MnTaGaC (P3̄m1, #164) by PBEsol+SOC → calculated bandgap 0.00 eV
MnAl₂I₆Br₂ (C2/m, #12) by HSE06 → calculated bandgap 3.78 eV
V2WO6 (P42/mnm) by HSE06 → calculated bandgap 2.20 eV
Hf4ZnGeC2 (P-6m2) by PBEsol → calculated bandgap 0.00 eV
V₂IrC (R3m, #160) by HSEsol → calculated bandgap 0.00 eV
Dy2Pt2O7 (Fd-3m) by HSE06 (remark: 4f levels left out) → calculated bandgap 3.15 eV
Y₄N₂STeSe (P1̄, #2), P-1 order with 60% unlike pairs by LDA → calculated bandgap 1.16 eV
LaIr₄In (F4̄3m, #216) by HSE06 → calculated bandgap 0.00 eV
N (P63/mmc), -2% biaxial strain in the (0001) plane by LDA → calculated bandgap 6.02 eV; vs experimental value: N2 (Pa-3): optical gap 8.5 eV (film, 6 K, VUV absorption)
Si2H7NS (Cc) by DD-r²SCANH → calculated bandgap 5.16 eV
MgZnO₂ (R3̄m, #166) by HSE06 → calculated bandgap 3.49 eV; vs experimental value: Mg0.5Zn0.5O (alloy): band gap 4.5 eV (film)
Na₄SiGeO₆ (Cm, #8), 1 + 1 superlattice by evGW0@r²SCAN → calculated bandgap 6.66 eV
ZnGeAsP (I2₁2₁2₁, #24) by GW (G₀W₀@r²SCAN) → calculated bandgap 1.68 eV
C₆H₈CuN₆O₈ (P2₁/c, #14) by HSE06 → calculated bandgap 3.73 eV
Al₂NP (R3m, #160), -4.5% biaxial strain in the (0001) plane by HSE06 → calculated bandgap 0.00 eV
Hf₃TiRh₂ (P4mm, #99), -2.25% biaxial strain in the (001) plane by TASK → calculated bandgap 0.00 eV